First-principles data

Within DFT-HSE06, ErSF in P4/nmm is found to have an electronic permittivity of 5.14, a refractive index of 2.27, a birefringence of 0.280, a reflectance below the gap of 0.150 and an electronic polarisability of 6.48 Å³ per formula unit. Within DFT-r2SCAN, strontium closo-dodecaborate in P31c is found to have an electronic permittivity of 2.95, an ionic permittivity of 1.76, a refractive index of 1.72, a birefringence of 0.009, a reflectance below the gap of 0.070 and an electronic polarisability of 23.0 Å³ per formula unit. Within r2SCAN+U and HSE06, TaVO4 in Cmmm is found to have an electronic permittivity of 5.09, an ionic permittivity of 56.4, a refractive index of 2.26, a birefringence of 0.303, a reflectance below the gap of 0.149 and an electronic polarisability of 9.19 Å³ per formula unit. Within DFT-HSE06, K3Si(NO3)F6 in P63/mmc is found to have an electronic permittivity of 2.01, a refractive index of 1.42, a birefringence of 0.077, a reflectance below the gap of 0.030 and an electronic polarisability of 11.6 Å³ per formula unit. Experimentally, BN (hexagonal layered (hBN), P63/mmc) has a size of the birefringence of 0.9 (single crystal, at 250 nm, optically negative, imaging spectroscopic ellipsometry). Experimentally, BN (phase not stated) has an electronic permittivity of 4.5. Experimentally, BN (zincblende, F-43m) has a refractive index of 2.1 (300 K). wurtzite boron nitride was studied in DFT-r2SCAN, where its electronic permittivity equals 4.46, its ionic permittivity equals 2.40, its refractive index equals 2.11, its birefringence equals 0.037, its reflectance below the gap equals 0.128 and its electronic polarisability equals 1.51 Å³ per formula unit. AgMg2WO6 in P1 was studied in DFT-HSE06, where its electronic permittivity equals 5.69, its refractive index equals 2.39, its birefringence equals 0.615, its reflectance below the gap equals 0.168 and its electronic polarisability equals 16.6 Å³ per formula unit. Ca4N2Se in Cmcm was studied in DFT-HSE06, where its electronic permittivity equals 5.49, its refractive index equals 2.34, its birefringence equals 0.038, its reflectance below the gap equals 0.162 and its electronic polarisability equals 19.8 Å³ per formula unit. RhNbO4 in I41md was studied in DFT-r2SCAN, where its electronic permittivity equals 8.63, its ionic permittivity equals 31.7, its refractive index equals 2.94, its birefringence equals 0.044, its reflectance below the gap equals 0.242 and its electronic polarisability equals 11.5 Å³ per formula unit. HgAu2F8 in P4/mcc was studied in DFT-HSE06, where its electronic permittivity equals 2.70, its refractive index equals 1.64, its birefringence equals 0.087, its reflectance below the gap equals 0.059 and its electronic polarisability equals 15.1 Å³ per formula unit. Within DFT-HSE06, NaInBr4 in P212121 is found to have an electronic permittivity of 3.18, a refractive index of 1.78, a birefringence of 0.023, a reflectance below the gap of 0.079 and an electronic polarisability of 18.9 Å³ per formula unit. Sm(SeO3)Cl in Pnma was studied in DFT-HSE06, where its electronic permittivity equals 3.02, its refractive index equals 1.74, its birefringence equals 0.096, its reflectance below the gap equals 0.073 and its electronic polarisability equals 11.3 Å³ per formula unit. Ag2HgGeTe2S2 in C2 was studied in r2SCAN and r2SCAN+rVV10, where its electronic permittivity equals 10.5, its ionic permittivity equals 5.56, its refractive index equals 3.24, its birefringence equals 0.199, its reflectance below the gap equals 0.279 and its electronic polarisability equals 38.4 Å³ per formula unit. As measured, ZnGeP2 (I-42d) has an electronic permittivity of 10.07 (chalcopyrite). chalcopyrite zinc germanium diphosphide was studied in r2SCAN+D3, where its electronic permittivity equals 10.5. Ag5(PO4)Te in P4/nmm was studied in DFT-HSE06, where its electronic permittivity equals 5.89, its refractive index equals 2.43, its birefringence equals 0.195, its reflectance below the gap equals 0.173 and its electronic polarisability equals 26.7 Å³ per formula unit. In the lab, KMgF3 (Pm-3m) shows an electronic permittivity of 1.85 (single crystal, infrared reflectivity at room temperature) and a refractive index of 1.392 (at 589 nm). Within DFT-r2SCAN, parascandolaite (potassium trifluoromagnesate) is found to have an electronic permittivity of 2.03, an ionic permittivity of 4.12, a refractive index of 1.42, a birefringence of 0.000, a reflectance below the gap of 0.031 and an electronic polarisability of 3.84 Å³ per formula unit. GdSI in Pmmn was studied in r2SCAN+rVV10 and HSE06, where its electronic permittivity equals 4.42, its ionic permittivity equals 4.65, its refractive index equals 2.10, its birefringence equals 0.203, its reflectance below the gap equals 0.126 and its electronic polarisability equals 13.3 Å³ per formula unit. Within DFT-r2SCAN, BaCuF5 in Immm is found to have an electronic permittivity of 3.07, an ionic permittivity of 7.27, a refractive index of 1.75, a birefringence of 0.328, a reflectance below the gap of 0.075 and an electronic polarisability of 9.36 Å³ per formula unit. Ba2NdBiO6 in C2/m was studied in DFT-HSE06, where its electronic permittivity equals 4.15, its refractive index equals 2.04, its birefringence equals 0.020, its reflectance below the gap equals 0.117 and its electronic polarisability equals 20.4 Å³ per formula unit. Within DFT-HSE06, infinite-layer SrCuO2 in P4/mmm is found to have an electronic permittivity of 4.90, a refractive index of 2.21, a birefringence of 0.447, a reflectance below the gap of 0.143 and an electronic polarisability of 7.10 Å³ per formula unit. tetragonal CsAuBr3 perovskite in I4/mmm was studied in r2SCAN and r2SCAN+rVV10, where its electronic permittivity equals 12.5, its ionic permittivity equals 4.14, its refractive index equals 3.54, its birefringence equals 2.031, its reflectance below the gap equals 0.313 and its electronic polarisability equals 31.4 Å³ per formula unit. In the lab, AgI (P63mc) shows an electronic permittivity of 4.2 (β (wurtzite)), a refractive index of 2.22 (wurtzite) and a size of the birefringence of 0.01 (iodyrite, single crystal, at 589 nm). beta-AgI in P63mc was studied in r2SCAN and r2SCAN+rVV10, where its electronic permittivity equals 4.67, its ionic permittivity equals 1.55, its refractive index equals 2.16, its birefringence equals 0.016, its reflectance below the gap equals 0.135 and its electronic polarisability equals 9.09 Å³ per formula unit. Within DFT-r2SCAN, Ba3Te4O11 in P-1 is found to have an electronic permittivity of 3.65, an ionic permittivity of 13.1, a refractive index of 1.91, a birefringence of 0.164, a reflectance below the gap of 0.098 and an electronic polarisability of 37.7 Å³ per formula unit. Ag2Al2TeSe3 in C2 was studied in DFT-HSE06, where its electronic permittivity equals 6.21, its refractive index equals 2.49, its birefringence equals 0.068, its reflectance below the gap equals 0.183 and its electronic polarisability equals 31.1 Å³ per formula unit. LaMo3(BO3)4 in R32 was studied in r2SCAN+U and HSE06, where its electronic permittivity equals 3.76, its ionic permittivity equals 7.81, its refractive index equals 1.94, its birefringence equals 0.067, its reflectance below the gap equals 0.102 and its electronic polarisability equals 25.9 Å³ per formula unit. Ba2TaMoO6 in Fm-3m was studied in r2SCAN+U and HSE06, where its electronic permittivity equals 5.34, its ionic permittivity equals 15.4, its refractive index equals 2.31, its birefringence equals 0.000, its reflectance below the gap equals 0.157 and its electronic polarisability equals 19.7 Å³ per formula unit. Sc3IrO7 in C2221 was studied in r2SCAN and HSE06, where its electronic permittivity equals 5.59, its ionic permittivity equals 21.5, its refractive index equals 2.36, its birefringence equals 0.091, its reflectance below the gap equals 0.165 and its electronic polarisability equals 17.9 Å³ per formula unit. RhSi3P2 in P1 was studied in DFT-r2SCAN, where its electronic permittivity equals 16.7, its ionic permittivity equals 2.78, its refractive index equals 4.09, its birefringence equals 0.291, its reflectance below the gap equals 0.368 and its electronic polarisability equals 20.0 Å³ per formula unit. Within DFT-HSE06, MgZnO2 in Pna21 is found to have an electronic permittivity of 3.17, a refractive index of 1.78, a birefringence of 0.018, a reflectance below the gap of 0.079 and an electronic polarisability of 4.74 Å³ per formula unit. RuBi4I2 in I4/m was studied in r2SCAN and r2SCAN+rVV10, where its electronic permittivity equals 11.4, its ionic permittivity equals 7.83, its refractive index equals 3.38, its birefringence equals 0.008, its reflectance below the gap equals 0.296 and its electronic polarisability equals 44.5 Å³ per formula unit. trivanadium heptaoxide in Pmmn was studied in DFT-HSE06, where its electronic permittivity equals 4.42, its refractive index equals 2.10, its birefringence equals 0.364, its reflectance below the gap equals 0.126 and its electronic polarisability equals 15.3 Å³ per formula unit. Pr2Ta2O7Cl2 in C2/m was studied in DFT-r2SCAN, where its electronic permittivity equals 4.53, its ionic permittivity equals 20.5, its refractive index equals 2.13, its birefringence equals 0.077, its reflectance below the gap equals 0.130 and its electronic polarisability equals 25.0 Å³ per formula unit. BaLa2Se4 in I-42d was studied in r2SCAN and r2SCAN+rVV10, where its electronic permittivity equals 7.45, its ionic permittivity equals 12.0, its refractive index equals 2.73, its birefringence equals 0.041, its reflectance below the gap equals 0.215 and its electronic polarisability equals 32.3 Å³ per formula unit.